Computed values

1. BaSb2As2O11 in R-3m: DFT-HSE06 lowest q = 0 optical phonon frequency ν_opt (minus sign if imaginary) -175.1 1/cm
2. wurtzite beryllium sulfide in #186, (11-20) in-plane biaxial strain of -1.5%: DFT-r2SCAN lowest q = 0 optical phonon frequency ν_opt (minus sign if imaginary) 163.2 1/cm
3. Cr3V2 in #139, (110) in-plane biaxial strain of -0.5%: MACE-MPA-0 (machine-learned potential) lowest q = 0 optical phonon frequency ν_opt (minus sign if imaginary) 134.3 1/cm
4. ordered MgGe0.5Si0.5As2 in #82, using the Mg2SnSiAs4 cell parameters: DFT-HSE06 lowest q = 0 optical phonon frequency ν_opt (minus sign if imaginary) 86.43 1/cm
5. HfSc2N3 in #71: PET-OMAD-S (machine-learned potential) lowest q = 0 optical phonon frequency ν_opt (minus sign if imaginary) 188.2 1/cm
6. AgLaO in #129: DFT-r2SCAN lowest q = 0 optical phonon frequency ν_opt (minus sign if imaginary) 44.38 1/cm
7. PbCdBa in #194: DFT-PBEsol lowest q = 0 optical phonon frequency ν_opt (minus sign if imaginary) -52.23 1/cm
8. ordered Hf0.75Ti0.25O2 in #12, (001) in-plane biaxial strain of -2.4%: r2SCAN+D3(BJ) lowest q = 0 optical phonon frequency ν_opt (minus sign if imaginary) 74.89 1/cm, ⟨ε_∞⟩ 4.940, isotropically averaged refractive index n(λ → ∞) 2.223
9. SnAg5 in #155: DFT-HSE06 lowest q = 0 optical phonon frequency ν_opt (minus sign if imaginary) 65.04 1/cm
10. AgScSSe in #160: GAM lowest q = 0 optical phonon frequency ν_opt (minus sign if imaginary) 38.03 1/cm
11. ordered In0.2Ga0.4Al0.4As in #119, +1.5% axial strain in the [110] direction: DFT-r2SCAN lowest q = 0 optical phonon frequency ν_opt (minus sign if imaginary) 53.76 1/cm
12. La2Ca3 in #166, P = 4 GPa: DFT-PBEsol lowest q = 0 optical phonon frequency ν_opt (minus sign if imaginary) 31.25 1/cm
13. Al4Ga2PNAs4 in #8, [001]–[010] shear strain: +1.5%: DFT-r2SCAN lowest q = 0 optical phonon frequency ν_opt (minus sign if imaginary) 82.97 1/cm
14. ZrBaAsPO8 in #8, (001) in-plane biaxial strain of -2.4%: DFT-r2SCAN lowest q = 0 optical phonon frequency ν_opt (minus sign if imaginary) -54.97 1/cm, ⟨ε_∞⟩ 3.031, isotropically averaged refractive index n(λ → ∞) 1.741
15. Ce2N2Se in #164, under biaxial strain of -3% in the (0001) plane, other dimensions fixed: DFT-r2SCAN lowest q = 0 optical phonon frequency ν_opt (minus sign if imaginary) 124.4 1/cm
16. Cs2GaF5 in P4/mmm: HISS lowest q = 0 optical phonon frequency ν_opt (minus sign if imaginary) 50.41 1/cm
17. GaCuI4 in #82, P = 1.5 GPa: DFT-HSE06 lowest q = 0 optical phonon frequency ν_opt (minus sign if imaginary) 43.50 1/cm
18. ordered Ba0.5Sr0.5PdGaSn2 in #38: DFT-r2SCAN lowest q = 0 optical phonon frequency ν_opt (minus sign if imaginary) 62.91 1/cm
19. Zr4CN in #65, (010) in-plane biaxial strain of -1%: DFT-HSE06 lowest q = 0 optical phonon frequency ν_opt (minus sign if imaginary) 73.54 1/cm
20. AuLuO2 in #166: N12 lowest q = 0 optical phonon frequency ν_opt (minus sign if imaginary) 82.88 1/cm, ⟨ε_∞⟩ 5.440, isotropically averaged refractive index n(λ → ∞) 2.332, birefringence Δn (n_e − n_o) -0.131
21. HfAu2Ga in P4/mmm: DFT-HSE06 lowest q = 0 optical phonon frequency ν_opt (minus sign if imaginary) 41.08 1/cm
22. B7NP6 in #119, -2.4% axial strain in the [001] direction: DFT-PBEsol lowest q = 0 optical phonon frequency ν_opt (minus sign if imaginary) 83.76 1/cm
23. Cs2AgPBr6 in Fm-3m: DFT-PBEsol lowest q = 0 optical phonon frequency ν_opt (minus sign if imaginary) 34.55 1/cm
24. ordered Ba0.5Ca0.5ZnGe in #164, using the BaCaZn2Sn2 cell parameters: DFT-r2SCAN lowest q = 0 optical phonon frequency ν_opt (minus sign if imaginary) 47.51 1/cm
25. spinel cadmium aluminate, [110]–[001] shear strain: +4.5%: DFT-PBEsol lowest q = 0 optical phonon frequency ν_opt (minus sign if imaginary) 136.0 1/cm, ⟨ε_∞⟩ 3.782, isotropically averaged refractive index n(λ → ∞) 1.945
26. AgKH2 in #12: DFT-r2SCAN lowest q = 0 optical phonon frequency ν_opt (minus sign if imaginary) 18.75 1/cm
27. Sc2Ba2O5 in #123: CHGNet 0.3.0 (machine-learned potential) lowest q = 0 optical phonon frequency ν_opt (minus sign if imaginary) 70.54 1/cm
28. GaCoRuGe in #216: MACE-MPA-0 (machine-learned potential) lowest q = 0 optical phonon frequency ν_opt (minus sign if imaginary) 176.1 1/cm
29. Fe2Se3 in R-3c: DFT-HSE06 lowest q = 0 optical phonon frequency ν_opt (minus sign if imaginary) 138.2 1/cm
30. Zn2SnMgO4 in #25: PET-OMAD-S+D3(BJ) (machine-learned potential) lowest q = 0 optical phonon frequency ν_opt (minus sign if imaginary) -92.04 1/cm
31. 3R-WS2 in R3m, +4.5% shear strain between [1-100] and [11-20]: rev-vdW-DF2 lowest q = 0 optical phonon frequency ν_opt (minus sign if imaginary) 286.8 1/cm, mean κ_lat (T = 300 K) 116.8 W m⁻¹ K⁻¹, κ_ph(300 K) perpendicular to the c axis 173.7 W m⁻¹ K⁻¹, Tr(κ_L)/3 at 300 K with zero isotopic mass variance 152.9 W m⁻¹ K⁻¹; vs lab value: unstrained WS2 (P63/mmc): thermal conductivity = 53 W/(m K) (bilayer), thermal conductivity = 124 W/(m K) (in the basal plane, 295 K)
32. CaMgSn2O6 in Imm2: DFT-PBEsol lowest q = 0 optical phonon frequency ν_opt (minus sign if imaginary) 51.63 1/cm, ⟨ε_∞⟩ 4.328, isotropically averaged refractive index n(λ → ∞) 2.080